BaSrTeSe [R3m], (10-14) surface, ending in BaSe over SrTe and, on the other side, ending in SrTe over BaSe by r2SCAN+rVV10 => γ<sub>avg</sub> 0.42 J m-2, average isotropic surface stress (positive = tensile) 0.7 N/m
PtCu<sub>2</sub>Zn [No. 123], (221) surface by r2SCAN+rVV10 => specific surface energy 2.0 J m-2
Co2Ag [I4/mcm] by DFT-HSE06 => calculated electronic band gap 0.0 eV
Ba<sub>4</sub>MnTaO<sub>8</sub> [No. 65], (111) surface, terminated by O over 2 Ba, from the bulk band edges by DFT-HSE06 => VBM depth below vacuum 3.5 eV
BaRuSbO6 [P312] by MS-B86bl => net magnetization 0.3 μB/atom
BaCu<sub>2</sub>Se<sub>2</sub> [No. 139] by DFT-r2SCAN => net magnetization 0.0 μB/atom
Mg<sub>5</sub>IrAg<sub>4</sub> [No. 123] by DFT-r2SCAN (remark: metallic, and in good metals electrons carry most of the heat) => Pugh's ratio B/G 2.34, longitudinal wave speed c<sub>L</sub> 4.21 km/s, v<sub>t</sub> 2.20 km/s, mean sound speed 2.46 km/s, θ<sub>Debye</sub> 283 K, κ<sub>L</sub>,min 0.72 W m⁻¹ K⁻¹
TiVO3 [R3c], start: r²SCAN by spin-polarised G0W0 from r2SCAN (with r2SCAN+U's spin-orbit coupling added) => CBM spin splitting (G0W0+SOC, r²SCAN starting point) 0.00 eV, onset of unoccupied d states measured from the conduction band bottom (G0W0+SOC, r2SCAN starting point) 0.00 eV
Cs2AgBiCl6 double perovskite [Fm-3m], on the r2SCAN+rVV10 structure by r2SCAN0 => calculated electronic band gap 3.7 eV; vs experimental value: band gap = 2.77 eV (elpasolite (double perovskite), powder, indirect)
K2NaNbO4 [I-4] by DFT-r2SCAN => in-plane (ab) electron effective mass 0.66 m_0, effective electron mass in the c direction 0.76 m_0
CaIn<sub>2</sub>Ge<sub>2</sub> [No. 164], (11-20) surface, slab thickness = 4.4 Å by r2SCAN+D3(BJ)-ATM (remark: doubtful: it includes the strain energy of another functional's geometry) => specific surface energy 0.8 J m-2
LaGaSi [I41md] by DFT-r2SCAN => elastic constant C<sub>11</sub> 114 GPa, elastic constant C<sub>12</sub> 56.5 GPa, elastic constant C<sub>13</sub> 51.1 GPa, elastic constant C<sub>33</sub> 187 GPa, elastic constant C<sub>44</sub> 60.6 GPa, elastic constant C<sub>66</sub> 72.3 GPa
tetradymite-type Sb<sub>2</sub>Te<sub>2</sub>Se, Va<sub>Sb</sub> defect, in the growth limit that most favours this defect by r2SCAN+rVV10 with HSE06 band edges => defect formation energy of the +1 charge state for E<sub>F</sub> at the valence band edge 1.14 eV, defect formation energy of the 0 charge state for E<sub>F</sub> at the valence band edge 0.48 eV, defect formation energy of the -1 charge state for E<sub>F</sub> at the valence band edge 0.49 eV, defect formation energy of the -2 charge state for E<sub>F</sub> at the valence band edge 0.49 eV, defect formation energy of the -3 charge state for E<sub>F</sub> at the valence band edge 0.50 eV
Ag<sub>3</sub>AsS<sub>4</sub> [No. 31], biaxially strained by +2% in the (100) plane by DFT-PBEsol => average volume per atom 22 Å³/atom; vs experimental value: unstrained Ag3AsS4 (Pmn21): volume = 22.33 Å³/atom (diffraction)
CuAsTeO6 [P-31c] by r2SCAN+U => nearest-neighbour bond length d(As–O) 1.85 Å, nearest-neighbour bond length d(Te–O) 1.94 Å, nearest-neighbour bond length d(Cu–O) 2.28 Å
V<sub>2</sub>Mn<sub>3</sub>CoPb<sub>2</sub> [No. 160] by DFT-PBEsol => bulk modulus B 198 GPa